We ran r2SCAN+rVV10 on ε-MoO3 (T/K = 300) and found that its cubic-to-harmonic force ratio in percent at classical thermal displacements is 14, its percentage contribution of four-phonon processes to the scattering of heat-carrying phonons is 9 and its off-diagonal contribution to lattice thermal conductivity in percent is 3.
We ran DFT (r2SCAN) on Sn2Ag2Mg2Ca [No. 166] and found that its ⟨V_Bader⟩(Ca) is 16.0 Å^3, its ⟨V_Bader⟩(Mg) is 6.9 Å^3, its ⟨V_Bader⟩(Ag) is 27.2 Å^3 and its ⟨V_Bader⟩(Sn) is 38.7 Å^3.
We ran r2SCAN-L on AlGa2BiN4 [No. 82] and found that its cell volume per atom is 13.2 Å³ per atom.
We ran DFT (r2SCAN) on AlRh3Pu2 [No. 166] and found that its occupation n_3p per Al atom is 1.8 and its aluminum 3p band centre (filled states only, Fermi level at zero) is -3.16 eV.
We ran hybrid DFT (HSE06) on TiZrHf6As2 [No. 123] and found that its cell volume per atom is 24.0 Å³ per atom.
We ran band alignment in G0W0 (on r2SCAN's bands) on the (010) face of RbGe3As3 [No. 62] (atoms: as cut) and found that its surface quasiparticle ionisation energy (IE) from G_0W_0 is 5.14 eV and its surface EA (G0W0) is 3.78 eV.
When Al2Ca3P4 [No. 15] is calculated with DFT (r2SCAN), the ν of the strongest IR band is 403 1/cm, the I_IR of the strongest band is 932 km/mol, the summed IR intensity ΣI_IR is 5728 km/mol and the max. polar LO freq. is 456 1/cm.
We ran r2SCAN with HSE06 band edges on Sb on Ge's site in B20 RuGe [P213] (in the growth that favours it most) (remark: further charges may be stable) and found that its E_f(q = +1, E_F = E_VBM) is 0.60 eV.
When CuInSiS4 [I-4] (at 600 K) is calculated with DFT (r2SCAN), the heat-carrier mean free path (median) is 67 nm, the median group velocity of heat-carrying phonons is 2.5 km s⁻¹ and the median heat-carrier lifetime is 23 ps.
When Cu2SrS2 [No. 164] is calculated with PET-OMAD-S (machine-learned potential), the cell volume per atom is 17.8 Å³ per atom.
We ran r2SCAN+rVV10 on K4PH [C2/c] and found that its electron effective mass m_e* at 2° from c is 0.39 m_e, its effective electron mass in the b direction is 1.3 m_e and its m_e* at 2° from the (100) plane normal is 1.9 m_e.
When Al2ZnTe2Se2 [No. 1] is calculated with r2SCAN+rVV10 and r2SCAN (remark: signs depend on the cell's orientation), the piezoelectric coefficient d31 is 0.0 pC/N, the piezoelectric coefficient d32 is 0.1 pC/N, the piezoelectric coefficient d33 is -0.1 pC/N, the piezoelectric coefficient d34 is -0.4 pC/N, the piezoelectric coefficient d35 is -0.9 pC/N and the piezoelectric coefficient d36 is 2.7 pC/N.
When ZnPt3Ni2 [No. 123] is calculated with DFT (r2SCAN), the bulk modulus K is 213 GPa.
When GeSe [Pm-3m] is calculated with rSCAN, the ΔE_f is 0.29 eV atom⁻¹. As measured, GeSe (Pnma) has a formation enthalpy of -0.261 eV/atom (298.15 K, fluorine combustion calorimetry).
When WNbTaHfSi2 [No. 40] is calculated with PET-MAD-S 1.6 (machine-learned potential), the bulk modulus K is 180 GPa.
We ran DFT (r2SCAN) on Sr3Pd4Al4 [Immm] and found that its Pd–Al nearest-neighbor distance is 2.64 Å and its Sr–Pd nearest-neighbor distance is 3.05 Å.
We ran r2SCAN+D3(BJ) on Cl on the Se site (site 2 of 2) in Se2S [No. 4] (sublattice concentration 1/24) and found that its total spin moment per cell is 1 Bohr magnetons and its largest local magnetic moment (spin contribution) is 0.310 Bohr magnetons.
When Ag2CdSe4 [I41/a] is calculated with DFT (r2SCAN), the density is 6.601 g/cc, the average nearest-neighbor distance is 2.553 Å, the lattice parameter a is 7.100 Å, the c-axis length is 12.86 Å and the mean Se-site bond distance (CN = 2) is 2.522 Å.
When the (100) face of TaYO4 [No. 31] (film 5.3 angstroms in thickness) is calculated with r2SCAN+rVV10, the surface ionisation energy is 6.25 eV.
We ran hybrid DFT (HSE06) on Hg2SiF8 [No. 12] and found that its calculated energy gap is 3.83 eV.
We ran HSE06+SOC on Cd5SeS4 [No. 160] and found that its 900 K conductivity-to-relaxation-time ratio (undoped) is 0.00018 ×10¹⁸ per Ω m s.
When Ir2CrO7 [No. 20] is calculated with r2SCAN+rVV10, the site magnetic moment (max.) is 2.03 Bohr magnetons, the μ_0M_s is 0.30 T, the absolute value of the spin polarization at E_F is 57 % and the energy gain of the FM state over the most stable alternative spin configuration is 7 meV per magnetic atom.
We ran r2SCAN+U+rVV10 on WTl3Br2Cl6 [No. 2] and found that its density-of-states mass of conduction electrons is 0.94 m_e, its effective conduction band density of states (300 K) is 2.3e+19 cm⁻³, its energy offset of the next same-spin conduction band is 0.08 eV, its energy separation to the opposite-spin conduction band minimum is 0.71 eV, its m_h is 0.94 m_e and its density of states effective mass of holes is 1.0 m_e.
When 1T-SnSe2 [No. 164] ((10-10) in-plane biaxial strain of -0.75%) is calculated with HSE06+D3, the cell volume per atom is 26.6 Å³ per atom. Measurements on unstrained SnSe2 (P-3m1) find a volume of 25.73 Å³/atom (diffraction).